formula & space group & system & theory & remark & result & experiment \\
\hline
BaHoFe$_{2}$O$_{5}$ & Pmma & - & r2SCAN+U & has imaginary modes; without LO-TO splitting & maximum zone-center phonon frequency (no LO-TO splitting) 634 1/cm & - \\
FeO(SO4) & C2/c & - & r2SCAN+U & - & conduction-band effective mass 3.70 m_0 & - \\
RbKCO$_{3}$ & C2/c & - & r2SCAN shifted to the HSE06 gap & - & direct absorption edge (α = 1 μm⁻¹) 7.16 eV; calculated offset of the absorption onset above the band gap 1.43 eV; direct absorption edge (α = 10 μm⁻¹) 8.36 eV; linear absorption coefficient (direct transitions, 589 nm) 0.00 per μm; η$_{max}$ of an ideal 0.5 μm thick solar cell (direct transitions only) 0.0 % & - \\
Tl$_{2}$BaSnTe$_{4}$ & P$\bar{4}$2$_{1}$c & - & G₀W₀@r2SCAN (with r2SCAN's spin-orbit coupling added) & - & calculated G0W0+SOC direct band gap 1.29 eV; calculated direct QP gap minus fundamental QP gap (G_0W_0, SOC included) 0.36 eV & - \\
Al$_{2}$GeTe (110) & I$\bar{4}$2d & - & RPBE & - & RPBE adsorption energy of H$_{2}$O -0.68 eV & - \\
Ba4IrI2Br & P2/m & - & r2SCAN+rVV10 & - & Ba 5d partial density of states at the Fermi level per eV per Ba atom 0.84; Ir 5d partial density of states at the Fermi level per eV per Ir atom 0.12; I 5p partial density of states at the Fermi level per eV per I atom 0.050; Br 4p partial density of states at the Fermi level per eV per Br atom 0.063 & - \\
BaLa2Cr2O7 & I4/mmm & - & r2SCAN+U shifted to the HSE06 gap & - & long-wavelength index of refraction 2.14; electronic contribution to the dielectric constant 4.58; n at 589 nm 2.19; long-wavelength birefringence 0.047; optical anisotropy Δn (589 nm) 0.052; ν$_{d}$ 31 & - \\
Na$_{2}$MnP$_{5}$O$_{15}$ & P2$_{1}$/m & - & r2SCAN+U shifted to the HSE06 gap & - & long-wavelength index of refraction 1.58; electronic contribution to the dielectric constant 2.51; n at 589 nm 1.60; long-wavelength birefringence 0.064; optical anisotropy Δn (589 nm) 0.076; ν$_{d}$ 41 & - \\
luzonite-type In3GaAs4 & P-43m & - & HSE06 & - & calculated band-gap energy 0.6 eV & In0.75Ga0.25As (alloy, F-43m): band gap 0.57 eV (12 K, band-to-band photoluminescence peak) \\
Ge$_{0.29}$As$_{0.22}$Te$_{0.49}$ glass & - & - & r2SCAN+rVV10 & a learned potential made the glass & mass density (ρ) 5.33 g/cm^3 & - \\
InYSn$_{2}$ & P4/mmm & - & HSE06 & - & lowest optical-branch frequency at the BZ center (negative for an imaginary mode) 61.59 1/cm & - \\
CaScGa2 & P4/mmm & - & r²SCAN & - & shear modulus G 29.3 GPa; elastic modulus 75.1 GPa; Poisson ratio 0.28; calculated density 4.39 g/cm^3; bulk modulus 57.2 GPa; Ranganathan–Ostoja-Starzewski anisotropy index 4.1 & - \\
SrCaSb$_{2}$S$_{4}$F$_{2}$ & P2$_{1}$ & - & r2SCAN+rVV10 & - & calculated smallest direct gap 1.17 eV & - \\
monolayer WSe$_{2}$/Ir(110) interface & - & - & r2SCAN+rVV10 & - & W$_{ad}$ (unrelaxed) 1.315 J m⁻²; interlayer distance 2.371 Å; work function Φ of the contact 4.978 eV & - \\
CuNpSe$_{2}$ & P2$_{1}$/c & - & r²SCAN & - & maximum local moment m$_{max}$ 3.75 μ_B; magnetisation μ$_{0M}$ 0.52 T; E(lowest non-FM order) − E(FM) 4 meV per magnetic atom & - \\
Al$_{2}$Si$_{2}$O$_{5}$(OH)$_{4}$ & Cc & - & HSE06 & - & calculated band-gap energy 7.1 eV & - \\
CaTl3 & Pm-3m & (111) surface, 5.5 Å film & r²SCAN & - & calculated band-gap energy 0.0 eV & bulk CaTl3 (Pm-3m): band gap 0 eV (a metal, no gap) \\
Fr$_{2}$NaCu$_{2}$Cl$_{6}$ & C2/m & - & HSE06 & - & largest magnitude of the magnetisation integrated over one Cu-centred atomic sphere 0.36 μ_B & - \\
CaAl2O(BO3)2 & R32 & - & r²SCAN & - & ab-plane hole mass 18 m_0; effective hole mass along the crystallographic c axis 3.5 m_0 & - \\
TaAs(101) (I4$_{1}$md)/InSb(110) (F$\bar{4}$3m) & - & - & r2SCAN+rVV10 & this method failed a lab check: work of separation & interfacial work of separation 1.52 J m⁻² & - \\
BaSbF$_{5}$ & Pbcm & - & G0W0 with the Bethe-Salpeter equation (from r2SCAN) & estimated for the indirect exciton, with the direct one at 7.00 eV & calculated E$_{g}$^opt (G0W0+BSE) 6.76 eV & - \\
Y$_{4}$As$_{3}$ & R$\bar{3}$m & - & r2SCAN+rVV10 & - & Bader volume averaged over Y sites 21.1 Å3; Bader volume averaged over As sites 33.8 Å3 & - \\
La$_{2}$WN$_{4}$ & Fddd & for T = 600 K & r²SCAN & - & 50% thermal conductivity accumulation frequency 50 1/cm; 90% thermal conductivity accumulation frequency 161 1/cm & - \\
Y$_{2}$ScGaN & P4/mmm & neutral $\mathrm{Ga_{Sc}}$ center, supercell of 30 atoms & r²SCAN & - & average outward breathing displacement of the defect's nearest neighbours 0.205 Å; maximum host-atom displacement 0.354 Å & - \\